First-principles data

N12 predicts that RhSn2 (space group Fm-3m, cubic) (+2% equibiaxial strain in (001), other strain components zero) (remark: without LO-TO splitting) has a maximum zone-center phonon frequency (no LO-TO splitting) of 149 cm⁻¹. r²SCAN predicts that Ag2BiScS4 (space group P2/m) (remark: without LO-TO splitting) has a maximum zone-center phonon frequency (no LO-TO splitting) of 275 cm⁻¹. r²SCAN+rVV10 gives germanium monoselenide (space group R-3m, rhombohedral) (remark: without LO-TO splitting) a maximum zone-center phonon frequency (no LO-TO splitting) of 259 cm⁻¹. Experimentally, GeSe (gamma, hexagonal layered, P63mc) has a highest zone-centre phonon of 269 cm⁻¹ (Raman spectroscopy). GGA-PBEsol gives ZrNi2Si2 (space group I4/mmm, tetragonal) (remark: without LO-TO splitting) a maximum zone-center phonon frequency (no LO-TO splitting) of 500 cm⁻¹. r²SCAN predicts that AuScO3 (space group Cmmm, orthorhombic) (remark: without LO-TO splitting) has a maximum zone-center phonon frequency (no LO-TO splitting) of 777 cm⁻¹. GGA-PBEsol predicts that Hf2CrIn (space group P4/mmm) (+1.6% uniaxial strain along [100]) (remark: doubtful: differences from other cells or methods may come from unequal k-meshes, smearings or other settings; without LO-TO splitting) has a maximum zone-center phonon frequency (no LO-TO splitting) of 206 cm⁻¹. r²SCAN+rVV10 predicts that Sb2Se2S (space group R-3m) (remark: without LO-TO splitting) has a maximum zone-center phonon frequency (no LO-TO splitting) of 225 cm⁻¹. r²SCAN+rVV10 gives Ag2ScInSe4 (space group I-4, tetragonal) (remark: without LO-TO splitting) a maximum zone-center phonon frequency (no LO-TO splitting) of 277 cm⁻¹. HSE predicts that Nb3MoRu2 (space group P4/mmm, tetragonal) (remark: without LO-TO splitting) has a maximum zone-center phonon frequency (no LO-TO splitting) of 266 cm⁻¹. r²SCAN gives ErPt3 (space group Pm-3m, cubic) (remark: without LO-TO splitting) a maximum zone-center phonon frequency (no LO-TO splitting) of 165 cm⁻¹. r²SCAN+rVV10 predicts that SrAu2S2 (space group I41/amd, tetragonal) (remark: without LO-TO splitting) has a maximum zone-center phonon frequency (no LO-TO splitting) of 369 cm⁻¹. PET-OMAD-S (machine-learned potential) gives MgTiGa2 (space group P4/mmm, tetragonal) (uniaxially strained by -0.8% along [001]) (remark: without LO-TO splitting) a maximum zone-center phonon frequency (no LO-TO splitting) of 313 cm⁻¹. r²SCAN gives PtSnSe (space group Pca21, orthorhombic) (remark: without LO-TO splitting) a maximum zone-center phonon frequency (no LO-TO splitting) of 215 cm⁻¹. HSE03 predicts that Nb2Fe3Co (space group R-3m, rhombohedral) (remark: doubtful; without LO-TO splitting) has a maximum zone-center phonon frequency (no LO-TO splitting) of 368 cm⁻¹. r²SCAN gives ScAu2In (space group Fm-3m, cubic) (remark: without LO-TO splitting) a maximum zone-center phonon frequency (no LO-TO splitting) of 179 cm⁻¹. rev-vdW-DF2 predicts that ordered Sn0.5Ge0.5O (space group P4/nmm, tetragonal) (+2% strain along the [100] axis, no transverse cell relaxation) (remark: without LO-TO splitting) has a maximum zone-center phonon frequency (no LO-TO splitting) of 503 cm⁻¹. r²SCAN+rVV10 predicts that YAuSe2 (space group Pmn21, orthorhombic) (remark: without LO-TO splitting) has a maximum zone-center phonon frequency (no LO-TO splitting) of 236 cm⁻¹. PET-OMat-S+D3(BJ) (machine-learned potential) gives Ca2MnSbO6 (space group C2/m) (remark: not the ground state; without LO-TO splitting) a maximum zone-center phonon frequency (no LO-TO splitting) of 729 cm⁻¹. r²SCAN predicts that PtSn4 (space group Ccce, orthorhombic) (remark: without LO-TO splitting) has a maximum zone-center phonon frequency (no LO-TO splitting) of 152 cm⁻¹. GGA-PBEsol predicts that SrIrZn2 (space group R3m) (-1.5% biaxial strain in the (0001) plane) (remark: without LO-TO splitting) has a maximum zone-center phonon frequency (no LO-TO splitting) of 250 cm⁻¹. GGA-PBEsol predicts that ordered Sr0.5Ca0.5FBr (space group P-1, triclinic) (remark: without LO-TO splitting) has a maximum zone-center phonon frequency (no LO-TO splitting) of 398 cm⁻¹. HSE06+D3(BJ) predicts that PS2 (space group C2) (remark: without LO-TO splitting) has a maximum zone-center phonon frequency (no LO-TO splitting) of 524 cm⁻¹. r²SCAN predicts that YIrAl2 (space group Cmcm, orthorhombic) (remark: without LO-TO splitting) has a maximum zone-center phonon frequency (no LO-TO splitting) of 357 cm⁻¹. r²SCAN gives cubic Zn2Ti3O8 (remark: without LO-TO splitting) a maximum zone-center phonon frequency (no LO-TO splitting) of 738 cm⁻¹. GGA-PBEsol predicts that ordered Sn0.5Ge0.5O2 (space group Pmmm, orthorhombic) (+4.5% strain along the [100] axis, no transverse cell relaxation) (remark: without LO-TO splitting) has a maximum zone-center phonon frequency (no LO-TO splitting) of 780 cm⁻¹. r²SCAN predicts that LiSr3OsO6 (space group R-3c) (remark: without LO-TO splitting) has a maximum zone-center phonon frequency (no LO-TO splitting) of 706 cm⁻¹. PET-MAD-S 1.6 (machine-learned potential) gives ordered Cd0.25Zn0.75Se0.75Te0.25 (space group R3m, rhombohedral) (remark: without LO-TO splitting) a maximum zone-center phonon frequency (no LO-TO splitting) of 200 cm⁻¹. r²SCAN predicts that Mg3Zn2Cu (space group Cmmm, orthorhombic) (using the Mg3Au2Cu cell parameters) (remark: without LO-TO splitting) has a maximum zone-center phonon frequency (no LO-TO splitting) of 271 cm⁻¹. r²SCAN+U predicts that InCrAsO6 (space group P42nm) (remark: has imaginary modes; without LO-TO splitting) has a maximum zone-center phonon frequency (no LO-TO splitting) of 823 cm⁻¹. MACE-MPA-0 (machine-learned potential) predicts that ordered WIn0.5Ga0.5O4 (space group Imm2, orthorhombic) (remark: without LO-TO splitting) has a maximum zone-center phonon frequency (no LO-TO splitting) of 718 cm⁻¹. PET-OMAD-S (machine-learned potential) predicts that La2PtGe3 (space group Imm2, orthorhombic) (remark: without LO-TO splitting) has a maximum zone-center phonon frequency (no LO-TO splitting) of 250 cm⁻¹. r²SCAN+rVV10 predicts that C22H22MnN8O6S2 (space group P-1) (remark: without LO-TO splitting) has a maximum zone-center phonon frequency (no LO-TO splitting) of 3329 cm⁻¹.